Calculated properties

r2SCAN+rVV10 run on CrCaC (P4/nmm, No. 129) finished: principal component of the electric field gradient at the calcium site = -2.50 ×10²¹ V/m², EFG asymmetry (Ca) = 0.00, Ca quadrupolar coupling magnitude = 2.46 MHz, highest Ca NQR frequency = 0.528 MHz, principal component of the electric field gradient at the chromium site = 0.86 ×10²¹ V/m², EFG asymmetry (Cr) = 0.00
DFT-r2SCAN run on AlAu3Pd (C2/m, No. 12) finished: volume = 16.4 Å³ per atom
DFT-r2SCAN run on Nb2AlB6 (P6/mmm) finished: ρλ along the worst axis = 14.7 ×10⁻¹⁶ Ω m²
r2SCAN+rVV10 run on C12H12CdN10O2 (P2_1/c, No. 14) finished: interlayer binding energy without relaxation of the isolated layer = 56.7 meV/Å^2, bulk interlayer spacing = 6.29 Å, nearest atom-pair distance across the interlayer gap = 1.75 Å
DFT-r2SCAN run on HgMgSi2As4 (I-4, No. 82), at 300 K finished: percentage ratio of third-order to harmonic forces under classical thermal sampling = 18, percentage share of four-phonon interactions in the scattering of heat-conducting phonons = 23, tunnelling contribution as a percentage of thermal conductivity = 3
r2SCAN+DMFT at 600 K with a fixed double counting, paramagnetic run on CuAl2-type FeGe2, double counting: fixed, kelvin: 600 finished: gap in the paramagnetic DMFT spectral function = 0.0 eV, DMFT long-time local moment along one axis in the paramagnetic state, maximum over sites = 0.92 Bohr magnetons [experiment: FeGe2 (I4/mcm): band gap = 0 eV (metallic, no gap)]
r2SCAN+rVV10 run on titanium(10-10) grown on Sr2Sn(100) finished: shortest nearest-neighbor distance across the interface = 3.02 Å, interface dipole (ID) = 2.00 eV
DFT-r2SCAN run on α-Zr (P63/mmc), (10-12) surface finished: work function = 3.42 eV [experiment: Zr (α, P63/mmc): work function = 4.05 eV]
r2SCAN with spin–orbit coupling run on NaLi2InBr6 (R3) finished: energy separation of the spin-split valence bands = 21 meV, k-linear spin-splitting coefficient of the valence band = 0.08 eV Å, spin-splitting energy ΔE (CB) = 0.00 meV
DFT-HSE06 run on SnAl4Pt (P4/mmm, No. 123) finished: formation energy per atom = -0.46 eV/atom
HSE06+D3 run on Al2Ag2Te3S (C2, No. 5) finished: net magnetization = 0.00 μ_B/atom
DFT-r2SCAN run on Cu5Pt6B (Immm, No. 71) finished: ρλ along the worst axis = 13.1 ×10⁻¹⁶ Ω m²
SevenNet-l3i5 (machine-learned potential) run on Ag2POF5 (Imm2, No. 44) finished: lowest zone-centre optic mode frequency (negative when imaginary) = -29.25 cm⁻¹
DFT-r2SCAN run on GaCuIrNb (F-43m, No. 216) finished: ΔE(VB1–VB2) = 0.00 eV
r2SCAN+rVV10 run on HoCsS2 (P6_3/mmc, No. 194) finished: principal component of the electric field gradient at the cesium site = -18.8 ×10²¹ V/m², EFG asymmetry (Cs) = 0.00, Cs quadrupolar coupling magnitude = 1.56 MHz, highest Cs NQR frequency = 0.333 MHz, principal component of the electric field gradient at the sulfur site = -0.24 ×10²¹ V/m², EFG asymmetry (S) = 0.00
r2SCAN+rVV10 run on ZnNa2Ge2Se6 (I4/mcm, No. 140) finished: E_above_hull = 8 meV atom⁻¹, cohesive energy (E_coh) = 3.29 eV/atom, density = 4.32 g cm⁻³ [experiment: density = 4.303 g/cm³ (tetragonal, X-ray density)]
DFT-PBEsol run on Y2Mg2O5 (P6_3/mmc, No. 194) finished: CBM effective mass = 0.42 m_0
DFT-PBEsol run on Ba2Ca2Ag4As3P (Cm) finished: speed of sound (shear waves, polycrystal) = 2.367 km s⁻¹, Debye temperature (elastic) = 273.1 K
DFT-r2SCAN run on Au, +0.75% biaxial strain in the (111) plane finished: N(E) within ~0.2 eV of E_F = 0.271 states/eV per atom, mean Fermi velocity ⟨v_F⟩ = 14.25 10⁵ m/s, avg. in-plane stress (+ = tension) = 0.303 GPa
DFT-HSE06 run on SnGaNa (P6_3/mmc, No. 194) finished: calculated E_g = 0.40 eV
DFT-r2SCAN run on BeZn3S4 (I-42m, No. 121) finished: stiffness coefficient c11 = 119 GPa, stiffness coefficient c12 = 64.8 GPa, stiffness coefficient c13 = 65.0 GPa, stiffness coefficient c33 = 118 GPa, stiffness coefficient c44 = 56.8 GPa, stiffness coefficient c66 = 57.2 GPa
DFT-r2SCAN run on SnCdCu2SeTe3 (Cm, No. 8), -3% uniaxial strain along [010] finished: unit-cell parameter a = 8.699 Å, b = 8.449 Å, cell parameter along the c axis = 7.534 Å, density = 5.992 g cm⁻³, avg. NN distance r_NN = 2.534 Å, minimum first-shell distance around Se = 2.418 Å
G0W0 from r2SCAN run on pyrochlore Ta2Cd2O7, against: water finished: quasi-particle gap from single-shot GW = 3.84 eV [experiment: band gap = 3.35 eV]
r2SCAN+U run on Mn2PuO6 (Pnnm) finished: DOS effective mass m_d* of the conduction band = 1.3 m_0, conduction band effective density of states N_c at room temperature = 3.7e+19 per cm³, energy offset of the next same-spin conduction band = 0.00 eV, spin splitting between the conduction band edges = 1.41 eV, hole effective mass m_h* = 0.70 m_0, hole density-of-states effective mass = 0.90 m_0